First-principles data

When Ca5(AsO4)3F [P-1] is calculated with DFT-r2SCAN, the bulk over shear modulus is 2.14, the longitudinal sound speed is 5.92 km/s, the transverse sound speed is 3.17 km/s, the mean sound speed is 3.54 km/s, the Debye temperature is 445 K and the minimum lattice thermal conductivity is 1.2 W/(m K).
When Hf2Co [Fd-3m] is calculated with DFT-r2SCAN (remark: metallic, and in good metals electrons carry most of the heat), the bulk over shear modulus is 2.54, the longitudinal sound speed is 4.09 km/s, the transverse sound speed is 2.08 km/s, the mean sound speed is 2.33 km/s, the Debye temperature is 265 K and the minimum lattice thermal conductivity is 0.67 W/(m K).
When barium hexaselenohypodiphosphate [P21/c, #14] is calculated with r²SCAN+rVV10, the bulk over shear modulus is 2.20, the longitudinal sound speed is 3.12 km/s, the transverse sound speed is 1.66 km/s, the mean sound speed is 1.86 km/s, the Debye temperature is 181 K and the minimum lattice thermal conductivity is 0.38 W/(m K).
We ran DFT-r2SCAN on 2H-aluminum nitride and found that its bulk over shear modulus is 1.59, its longitudinal sound speed is 10.9 km/s, its transverse sound speed is 6.37 km/s, its mean sound speed is 7.06 km/s, its Debye temperature is 963 K and its minimum lattice thermal conductivity is 2.8 W/(m K). Measurements on it find a longitudinal speed of sound of 10.45 km/s (ceramic, sintered, 1-2% porosity, typical value), a transverse speed of sound of 6333 m/s, or 6.333 km/s (wurtzite), a mean speed of sound of 7.092 km/s (single crystal, average of measured single-crystal elastic constants) and a Debye temperature of 1150 K (298 K).
We ran DFT-r2SCAN on KV2SbO8 [Pnma] and found that its bulk over shear modulus is 1.41, its longitudinal sound speed is 4.42 km/s, its transverse sound speed is 2.67 km/s, its mean sound speed is 2.95 km/s, its Debye temperature is 358 K and its minimum lattice thermal conductivity is 0.90 W/(m K).
We ran DFT-r2SCAN on PS5Y5 [C2/m, #12] (remark: metallic, and in good metals electrons carry most of the heat) and found that its bulk over shear modulus is 1.57, its longitudinal sound speed is 5.98 km/s, its transverse sound speed is 3.51 km/s, its mean sound speed is 3.89 km/s, its Debye temperature is 405 K and its minimum lattice thermal conductivity is 0.89 W/(m K).
We ran r²SCAN+rVV10 on C10H8N6 [P21, #4] and found that its bulk over shear modulus is 2.18, its longitudinal sound speed is 4.04 km/s, its transverse sound speed is 2.16 km/s, its mean sound speed is 2.41 km/s, its Debye temperature is 341 K and its minimum lattice thermal conductivity is 1.1 W/(m K).
We ran DFT-r2SCAN on AuPd5Y6 [Immm, #71] (remark: metallic, and in good metals electrons carry most of the heat) and found that its bulk over shear modulus is 2.93, its longitudinal sound speed is 4.18 km/s, its transverse sound speed is 2.02 km/s, its mean sound speed is 2.27 km/s, its Debye temperature is 243 K and its minimum lattice thermal conductivity is 0.59 W/(m K).
When VRh2Zn [Pmmm] is calculated with DFT-r2SCAN (remark: metallic, and in good metals electrons carry most of the heat), the bulk over shear modulus is 2.76, the longitudinal sound speed is 5.67 km/s, the transverse sound speed is 2.80 km/s, the mean sound speed is 3.14 km/s, the Debye temperature is 394 K and the minimum lattice thermal conductivity is 1.1 W/(m K).
We ran DFT-r2SCAN on Ca2Ir3P4Rh [P-4m2, #115] (remark: metallic, and in good metals electrons carry most of the heat) and found that its bulk over shear modulus is 2.66, its longitudinal sound speed is 5.29 km/s, its transverse sound speed is 2.65 km/s, its mean sound speed is 2.97 km/s, its Debye temperature is 350 K and its minimum lattice thermal conductivity is 0.92 W/(m K).
We ran DFT-r2SCAN on PtRh2Zn4 [I4/mmm, #139] (remark: metallic, and in good metals electrons carry most of the heat) and found that its bulk over shear modulus is 2.21, its longitudinal sound speed is 4.99 km/s, its transverse sound speed is 2.65 km/s, its mean sound speed is 2.96 km/s, its Debye temperature is 358 K and its minimum lattice thermal conductivity is 0.95 W/(m K).
We ran DFT-r2SCAN on YPtGa6 [P4/mmm] (remark: metallic, and in good metals electrons carry most of the heat) and found that its bulk over shear modulus is 4.21, its longitudinal sound speed is 3.96 km/s, its transverse sound speed is 1.68 km/s, its mean sound speed is 1.90 km/s, its Debye temperature is 215 K and its minimum lattice thermal conductivity is 0.59 W/(m K).
We ran DFT-r2SCAN on Ru2ScTi [P4/mmm, #123] (remark: metallic, and in good metals electrons carry most of the heat) and found that its bulk over shear modulus is 2.17, its longitudinal sound speed is 6.15 km/s, its transverse sound speed is 3.29 km/s, its mean sound speed is 3.67 km/s, its Debye temperature is 440 K and its minimum lattice thermal conductivity is 1.1 W/(m K).
When Hf3MnFe2 [P4/mmm] is calculated with DFT-r2SCAN (remark: metallic, and in good metals electrons carry most of the heat), the bulk over shear modulus is 1.70, the longitudinal sound speed is 4.18 km/s, the transverse sound speed is 2.40 km/s, the mean sound speed is 2.67 km/s, the Debye temperature is 315 K and the minimum lattice thermal conductivity is 0.79 W/(m K).
We ran r²SCAN+rVV10 on C17H11ClO2 [P21, #4] and found that its bulk over shear modulus is 2.45, its longitudinal sound speed is 3.47 km/s, its transverse sound speed is 1.79 km/s, its mean sound speed is 2.00 km/s, its Debye temperature is 274 K and its minimum lattice thermal conductivity is 0.83 W/(m K).
When Ba2Cl2Cu3O4 [I4/mmm, #139] is calculated with DFT-r2SCAN, the bulk over shear modulus is 2.15, the longitudinal sound speed is 4.44 km/s, the transverse sound speed is 2.38 km/s, the mean sound speed is 2.66 km/s, the Debye temperature is 295 K and the minimum lattice thermal conductivity is 0.71 W/(m K).
We ran r²SCAN+rVV10 on Se4SrY2 [Pnma, #62] and found that its bulk over shear modulus is 1.94, its longitudinal sound speed is 4.36 km/s, its transverse sound speed is 2.41 km/s, its mean sound speed is 2.68 km/s, its Debye temperature is 265 K and its minimum lattice thermal conductivity is 0.56 W/(m K).
We ran DFT-r2SCAN on Fe2CoNi3 [Cmmm] (remark: metallic, and in good metals electrons carry most of the heat) and found that its bulk over shear modulus is 2.24, its longitudinal sound speed is 6.08 km/s, its transverse sound speed is 3.22 km/s, its mean sound speed is 3.60 km/s, its Debye temperature is 481 K and its minimum lattice thermal conductivity is 1.4 W/(m K).
When Sr2LaIrO6 [R-3] is calculated with DFT-r2SCAN, the bulk over shear modulus is 3.24, the longitudinal sound speed is 5.20 km/s, the transverse sound speed is 2.43 km/s, the mean sound speed is 2.74 km/s, the Debye temperature is 332 K and the minimum lattice thermal conductivity is 0.93 W/(m K).
When Ni3Sn2Y [P-62m, #189] is calculated with DFT-r2SCAN (remark: metallic, and in good metals electrons carry most of the heat), the bulk over shear modulus is 2.91, the longitudinal sound speed is 4.59 km/s, the transverse sound speed is 2.23 km/s, the mean sound speed is 2.50 km/s, the Debye temperature is 289 K and the minimum lattice thermal conductivity is 0.75 W/(m K).
We ran r²SCAN+U on manganese(IV) carbonate [P21/c, #14] and found that its bulk over shear modulus is 1.31, its longitudinal sound speed is 5.81 km/s, its transverse sound speed is 3.58 km/s, its mean sound speed is 3.94 km/s, its Debye temperature is 544 K and its minimum lattice thermal conductivity is 1.5 W/(m K).
We ran DFT-r2SCAN on Ba6SrMg5 [Immm] (remark: metallic, and in good metals electrons carry most of the heat) and found that its bulk over shear modulus is 1.77, its longitudinal sound speed is 2.84 km/s, its transverse sound speed is 1.61 km/s, its mean sound speed is 1.79 km/s, its Debye temperature is 151 K and its minimum lattice thermal conductivity is 0.27 W/(m K).
We ran r²SCAN+rVV10 on Br5Hg6Se4Tl [I4/m, #87] and found that its bulk over shear modulus is 3.23, its longitudinal sound speed is 2.18 km/s, its transverse sound speed is 1.02 km/s, its mean sound speed is 1.15 km/s, its Debye temperature is 111 K and its minimum lattice thermal conductivity is 0.25 W/(m K).
When lanthanum iodide [Cmcm, #63] is calculated with r²SCAN+rVV10, the bulk over shear modulus is 1.71, the longitudinal sound speed is 2.56 km/s, the transverse sound speed is 1.47 km/s, the mean sound speed is 1.63 km/s, the Debye temperature is 143 K and the minimum lattice thermal conductivity is 0.27 W/(m K).
We ran r²SCAN+rVV10 on C10H10Cu3N4O12 [P21/c, #14] and found that its bulk over shear modulus is 1.98, its longitudinal sound speed is 4.85 km/s, its transverse sound speed is 2.66 km/s, its mean sound speed is 2.97 km/s, its Debye temperature is 424 K and its minimum lattice thermal conductivity is 1.3 W/(m K).
We ran r²SCAN+rVV10 on PaS6Sr2Tl3 [C2/m, #12] and found that its bulk over shear modulus is 1.90, its longitudinal sound speed is 3.44 km/s, its transverse sound speed is 1.91 km/s, its mean sound speed is 2.13 km/s, its Debye temperature is 208 K and its minimum lattice thermal conductivity is 0.44 W/(m K).
When SrCo2Ga [P63/mmc] is calculated with DFT-r2SCAN (remark: metallic, and in good metals electrons carry most of the heat), the bulk over shear modulus is 2.53, the longitudinal sound speed is 4.47 km/s, the transverse sound speed is 2.27 km/s, the mean sound speed is 2.55 km/s, the Debye temperature is 278 K and the minimum lattice thermal conductivity is 0.67 W/(m K).
We ran DFT-r2SCAN on Cl3O6Pr3U [P63/m, #176] and found that its bulk over shear modulus is 1.98, its longitudinal sound speed is 4.81 km/s, its transverse sound speed is 2.64 km/s, its mean sound speed is 2.94 km/s, its Debye temperature is 343 K and its minimum lattice thermal conductivity is 0.86 W/(m K).
When Pt4Y3 [R-3, #148] is calculated with DFT-r2SCAN (remark: metallic, and in good metals electrons carry most of the heat), the bulk over shear modulus is 3.67, the longitudinal sound speed is 3.71 km/s, the transverse sound speed is 1.66 km/s, the mean sound speed is 1.87 km/s, the Debye temperature is 203 K and the minimum lattice thermal conductivity is 0.52 W/(m K).
We ran DFT-r2SCAN on F7SiY [P21/c, #14] and found that its bulk over shear modulus is 1.54, its longitudinal sound speed is 5.93 km/s, its transverse sound speed is 3.50 km/s, its mean sound speed is 3.87 km/s, its Debye temperature is 502 K and its minimum lattice thermal conductivity is 1.4 W/(m K).
We ran DFT-r2SCAN on BaCr5Se8 [C2/m, #12] (remark: metallic, and in good metals electrons carry most of the heat) and found that its bulk over shear modulus is 1.91, its longitudinal sound speed is 4.32 km/s, its transverse sound speed is 2.40 km/s, its mean sound speed is 2.67 km/s, its Debye temperature is 285 K and its minimum lattice thermal conductivity is 0.65 W/(m K).
When Al6Mg2Pd [P-3m1, #164] is calculated with DFT-r2SCAN (remark: metallic, and in good metals electrons carry most of the heat), the bulk over shear modulus is 3.87, the longitudinal sound speed is 5.81 km/s, the transverse sound speed is 2.55 km/s, the mean sound speed is 2.87 km/s, the Debye temperature is 327 K and the minimum lattice thermal conductivity is 0.89 W/(m K).